rocksalt ZrN, under biaxial strain of +3.6% in the (001) plane by GGA-PBEsol => electronic density of states near the Fermi level (within about 0.2 eV) 0.341 states/eV per atom, mean Fermi velocity ⟨vF⟩ 9.833 10⁵ m/s, directionally averaged bare plasma frequency 8.517 eV, in-plane Drude plasma frequency 8.338 eV, c-axis Drude plasma frequency 8.863 eV, product of resistivity and electron mean free path, averaged over directions 6.924 10⁻¹⁶ Ω m² [expt.: ZrN (Fm-3m): plasma energy = 7.35 eV (film, 295 K, Drude-Lorentz fit to published optical spectra), plasma energy = 7.66 eV (film, 295 K, Drude-Lorentz fit to published optical spectra)]
W3Nb2 (R-3m), on the lattice of W3Mo2 by GGA-PBE => electronic density of states near the Fermi level (within about 0.2 eV) 0.455 states/eV per atom
IrSn2 (Fm-3m) by GGA-PBE => electronic density of states near the Fermi level (within about 0.2 eV) 0.480 states/eV per atom
TiAlN2 (#123) by GGA-PBEsol => electronic density of states near the Fermi level (within about 0.2 eV) 0.257 states/eV per atom, mean Fermi velocity ⟨vF⟩ 6.617 10⁵ m/s, Hill-averaged shear modulus GH 194.6 GPa, aggregate Young's modulus Y (VRH) 472.0 GPa, C11 572.7 GPa, C12 120.2 GPa [expt.: Ti0.5Al0.5N (alloy): Young's modulus = 450 GPa (film, approximate, sputtered coating, residual stress -1.5 GPa)]
L10 PdAg (#123) by r2SCAN meta-GGA => electronic density of states near the Fermi level (within about 0.2 eV) 0.382 states/eV per atom, mean Fermi velocity ⟨vF⟩ 7.948 10⁵ m/s
body-centered cubic K, +2% strain along the [110] axis, no transverse cell relaxation by PBE+D4 => electronic density of states near the Fermi level (within about 0.2 eV) 0.740 states/eV per atom, mean Fermi velocity ⟨vF⟩ 8.346 10⁵ m/s, energy difference ΔE with respect to the unstrained lattice 0.433 meV per atom, σ (uniaxial, tension positive) 0.123 GPa
NbS2, nanosheet, two monolayers stacked with a 180° twist, sulfur above niobium by DFT-LDA => electronic density of states near the Fermi level (within about 0.2 eV) 0.828 states/eV per atom, interlayer binding energy Eb of the two sheets 0.252 J/m^2
Sc2Si (#194), using the Sc2Al cell parameters by vdW-DF-cx => electronic density of states near the Fermi level (within about 0.2 eV) 1.389 states/eV per atom